| Crystal | Symmetry | System | measured | Functional | Remark | Result |
|---|---|---|---|---|---|---|
| monoclinic V2FeCo3 | C2 | +1.5% biaxial strain in the (001) plane | - | PET-OMat-S (machine-learned potential) | - | volume 11.7 Å³ per atom |
| monoclinic Pr2BC | C2/m | - | - | r2SCAN+rVV10 | - | rms displacement along one axis at 298 K (Pr) 0.091 Å; rms displacement along one axis at 298 K (B) 0.097 Å; rms displacement along one axis at 298 K (C) 0.095 Å |
| orthorhombic RbTlSe3 | Cmc2_1 | - | - | r2SCAN+rVV10 | - | field gradient Vzz (Rb) 1.52 ×10²¹ V/m²; field gradient's asymmetry (Rb) 0.41; quadrupole coupling size (Rb) 4.92 MHz; highest NQR line (Rb) 2.53 MHz; field gradient Vzz (Tl) -7.65 ×10²¹ V/m²; field gradient's asymmetry (Tl) 0.88 |
| omega-phase titanium | - | - | linear thermal expansion coefficient 8.36 10⁻⁶/K (polycrystal, 300 K, X-ray diffraction) | DFT (r2SCAN) | - | mean linear thermal expansion (100 K) 6.1 ppm/K; mean linear thermal expansion (200 K) 9.2 ppm/K; mean linear thermal expansion (300 K) 10.1 ppm/K; mean linear thermal expansion (400 K) 10.4 ppm/K; mean linear thermal expansion (500 K) 10.5 ppm/K; mean linear thermal expansion (700 K) 10.6 ppm/K |
| monoclinic Sn6GeF16 | C2/c | - | - | r2SCAN+rVV10 | - | field gradient Vzz (Ge) 1.08 ×10²¹ V/m²; field gradient's asymmetry (Ge) 0.06; quadrupole coupling size (Ge) 5.14 MHz; highest NQR line (Ge) 0.856 MHz |
| tetragonal Ti3Cr2C2N3 | I4mm | at 4 GPa | - | DFT (r2SCAN) | - | density of states within about 0.2 eV of the Fermi level 0.247 states/eV per atom; spin polarisation near the Fermi level 15.63 %; largest spin moment on one atom 2.761 μB |
| tetragonal SrMgSi2P4 | I-4 | - | - | DFT (r2SCAN) | - | elastic constant (C16) -1.5 GPa |
| rhombohedral NaZr3N4 | R-3m | - | - | DFT (r2SCAN) | - | spin polarisation of the current, negative for the minority spin 0.00 %; lowest plasma frequency of any direction 0.73 eV; highest plasma frequency of any direction 3.83 eV; resistivity times mean free path 26.3 10⁻¹⁶ Ω m²; resistivity times mean free path, along the best axis 17.8 10⁻¹⁶ Ω m²; resistivity times mean free path, along the worst axis 486.1 10⁻¹⁶ Ω m² |
| tetragonal Sr2Cu2ZnO2Se2 | I4/mmm | - | band gap 2.16 eV (powder, diffuse reflectance) | hybrid DFT (HSE06) | - | theoretical band gap 1.94 eV |
| O replacing P at the interface between In0.5Al0.5P and the In0.5Ga0.5P(001) substrate | - | 1.55×10¹⁴ per cm² | - | hybrid DFT (HSE06) | - | segregation energy (from the interior of In0.5Ga0.5P) -0.89 eV; segregation energy (from the interior of In0.5Al0.5P) -0.01 eV; partition energy (inside In0.5Al0.5P less inside In0.5Ga0.5P) -0.88 eV; shift of the band offsets (In0.5Al0.5P less In0.5Ga0.5P) 0.00 eV |
| triclinic C12H12Br2N2Zn | P-1 | - | - | r2SCAN+rVV10 | - | electrons per atom (filled shells, N 2p) 3.7; band centre from the valence band top (filled shells, N 2p) -4.38 eV; electrons per atom (filled shells, H 1s) 0.7; band centre from the valence band top (filled shells, H 1s) -5.29 eV; electrons per atom (filled shells, Zn 3d) 10; band centre from the valence band top (filled shells, Zn 3d) -4.72 eV |
| RhCu14Zn | Amm2 | - | - | DFT (r2SCAN) | - | states at the Fermi level per eV per atom of its element (Rh 4d) 0.69; states at the Fermi level per eV per atom of its element (Cu 3d) 0.13; states at the Fermi level per eV per atom of its element (Zn 3d) 0.012 |
| monoclinic Rb2K2V2O7 | C2/m | - | - | DFT (r2SCAN) | - | quadrupole coupling size (V) 5.30 MHz; highest NQR line (V) 1.12 MHz |
| rhombohedral CuGaF6 | R-3 | - | - | DFT (r2SCAN) | - | bulk over shear modulus 1.05; longitudinal sound speed 5.07 km/s; transverse sound speed 3.29 km/s; mean sound speed 3.60 km/s; Debye temperature 481 K; minimum lattice thermal conductivity 1.3 W/(m K) |
| tetragonal ScPdLiAl | I-4m2 | - | - | DFT (PBEsol) | - | formation energy -0.66 eV per atom |
| monoclinic Ni(HNO3)(NO3)2 | Cc | - | - | r2SCAN+U+rVV10 | - | formation energy -0.55 eV per atom |
| rhombohedral TlHoTe2 | R-3m | - | - | hybrid DFT (HSE06) | 4f levels left out | theoretical band gap 0.98 eV |
| cubic YbHg | Pm-3m | (110) surface plane, 10.4 Å film | - | DFT (r2SCAN) | - | work function 3.35 eV |
| rhombohedral TlErZnS3 | R3m | (11-20) surface plane | - | HSE06, as a correction to r2SCAN+rVV10 | 4f levels left out | surface electron affinity by HSE06 3.03 eV |
| orthorhombic Zr3Ge3Ta2C2 | Fmmm | - | - | DFT (PBEsol) | - | density of states within about 0.4 eV of the Fermi level 0.738 states/eV per atom; shear modulus (Hill average) 38.94 GPa; Young's modulus (Hill average) 106.7 GPa; highest zone-centre vibration of the computed cell 633.0 cm⁻¹; Poisson's ratio (Hill average) 0.370; longitudinal speed of sound in a polycrystal 4.585 km/s |
| SnSiO3 | R-3 | at 600 K | - | r2SCAN+rVV10 | - | cubic forces at classical thermal displacements percent of harmonic 16; four phonon percent of heat carrying phonons scattering 4; tunnelling percent of conductivity 5 |
| monoclinic Cs3Cu2NpCl9 | C2/m | - | - | r2SCAN+rVV10 | - | energy above hull 39 meV/atom; cohesive energy 3.72 eV/atom; density 4.38 g/cm³; formation energy with spin-orbit coupling -1.895 eV/atom |
| monoclinic ordered In0.25Ga0.75Se | P2/m | 2D sheet, 2 layers | - | rVV10 | - | hole mass (harmonic mean over directions) 1.667 m_e |
| rhombohedral graphite (carbon) | - | -1% uniaxial strain along [11-20] | - | r2SCAN+rVV10 | - | lowest optical phonon at the zone centre (negative if imaginary) 881.3 cm⁻¹ |